Calculated properties

formula & space group & system & expt. & theory & remark & result \\
\hline
B$_2$LaRhRu & F222, No. 22 & - & - & DFT-r2SCAN & - & elastic modulus c$_{44}$ 50.7 GPa; elastic modulus c$_{55}$ 83.5 GPa; elastic modulus c$_{66}$ 62.5 GPa \\
Cs3MnO4 & Imm2 & - & - & r²SCAN+U & - & Curie-Weiss temperature θ$_{CW}$ 0.27 K \\
Si(111) contacted by Y$_3$Si$_5$, with Hf segregation & - & - & - & DFT-r2SCAN & - & specific interfacial energy -0.07 J m⁻² \\
CaLa2Zn4Si4 & Immm & - & - & DFT-r2SCAN & - & PDOS(E$_F$) of calcium 3d orbitals per eV per atom of Ca 0.42; PDOS(E$_F$) of lanthanum 5d orbitals per eV per atom of La 1.14; PDOS(E$_F$) of lanthanum 4f orbitals per eV per atom of La 0.071; PDOS(E$_F$) of zinc 3d orbitals per eV per atom of Zn 0.013; PDOS(E$_F$) of silicon 3p orbitals per eV per atom of Si 0.19 \\
Au$_2$Ni$_4$Sn$_7$ & C2/m, No. 12 & - & - & WC & - & D(E) averaged from about 0.4 eV below to about 0.4 eV above E$_F$ 0.389 states/eV per atom \\
FeRh$_2$Sb & I4/mmm, No. 139 & (101) surface, Sb-terminated, with Rh beneath and, on the other side, Rh-terminated, with Fe beneath & - & DFT-r2SCAN & - & average surface energy 1.55 J m⁻²; mean tensile surface stress averaged over in-plane directions 3.1 N/m \\
Al$_2$CoY & Cmcm, No. 63 & (010) surface, Y-terminated, with 2 Al beneath & - & DFT-r2SCAN & - & outward relaxation of surface Y atoms relative to the slab center -0.24 Å \\
Y2Cu4GaAl3 & P-4m2 & - & - & DFT-r2SCAN & - & CIELAB lightness L* 73; a* (CIELAB colour) 20; CIELAB b* (+ yellow, − blue) 5; metric chroma C*$_{ab}$ 21 \\
CoGaZr$_4$ & P4/mcc, No. 124 & (101) surface, d$_{slab}$ = 8.3 Å & - & r²SCAN+rVV10 & - & work function φ 3.69 eV \\
AlAu$_4$Sc$_5$ & P4/mmm, No. 123 & - & - & DFT-r2SCAN & - & hyperbolic spectral bandwidth Δ(ħω) 0.00 eV; average interband ε₂ between 800 and 2500 nm 26 \\
C$_7$H$_8$S & P2$_1$, No. 4 & under 4 GPa & - & HSE06+D3 & - & mean atomic volume 8.5 Å^3/atom \\
ordered Ge$_{0.75}$Si$_{0.25}$O$_2$ & Pmmm, No. 47 & - & - & DFT-r2SCAN & - & mean atomic volume 8.9 Å^3/atom \\
Bi$_2$O$_5$S & Pc, No. 7 & - & - & DFT-HSE06 & - & computed electronic band gap 4.01 eV \\
CrIr & P4/mmm, No. 123 & lattice parameters set to VIr values & - & WC+SOC & - & net magnetic moment μ 0.00 Bohr magnetons per atom \\
SrLaCu2Si2 & P-3m1 & - & - & DFT-r2SCAN & - & mean net atomic charge of Sr from Bader analysis 1.39 e; mean net atomic charge of La from Bader analysis 1.57 e; mean net atomic charge of Cu from Bader analysis -0.53 e; mean net atomic charge of Si from Bader analysis -0.95 e \\
Ti2ZrS4Se2 & P3m1 & -0.5% biaxial strain in the (0001) plane & - & DFT (LDA) & - & mean atomic volume 19.2 Å^3/atom \\
AgCuF$_6$ & P312, No. 149 & +3.6% [11$\bar{2}$0]/[1$\bar{1}$00] shear strain & - & HISS & without LO-TO splitting & top zone-centre optical mode 578 cm-1 \\
vanadium pentoxide & P$\bar{1}$, No. 2 & - & V2O5 (Pmmn): smallest direct gap = 2.3 eV (powder, diffuse reflectance) & DFT (LDA) & - & computed E$_g$^dir 2.391 eV \\
ZnGeP2 & P-4m2 & - & - & DFT-r2SCAN & the crystal is unstable & energy change ΔE$_{rxn}$ on separating out solid Zn 0.99 eV per Zn atom \\
As$_3$I$_4$PTe$_4$ & P3m1, No. 156 & - & - & r²SCAN+rVV10 & doubtful: it includes the strain energy of another functional's geometry & mixing energy relative to TeAsI and TePI in the P3m1 structure -0.9 meV atom⁻¹ \\
Cu$_2$MnSiTe$_4$ & I$\bar{4}$2m, No. 121 & - & - & r²SCAN+rVV10 & without LO-TO splitting & top zone-centre optical mode 349 cm-1 \\
AlInO$_6$SnSr & R3, No. 146 & (11$\bar{2}$0) in-plane biaxial strain of -1% & - & DFT-PBEsol & - & mean atomic volume 14.2 Å^3/atom \\
Mg$_2$NF(001) on top of MgO(100) & - & - & - & r²SCAN+rVV10 & - & work of separation (WoS) 1.99 J m⁻²; shortest film–substrate distance 2.05 Å; interface dipole 0.179 eV \\
AgCa$_4$Zn & P4/mmm, No. 123 & - & - & SG4 & - & E$_{form}$ -0.14 eV per atom \\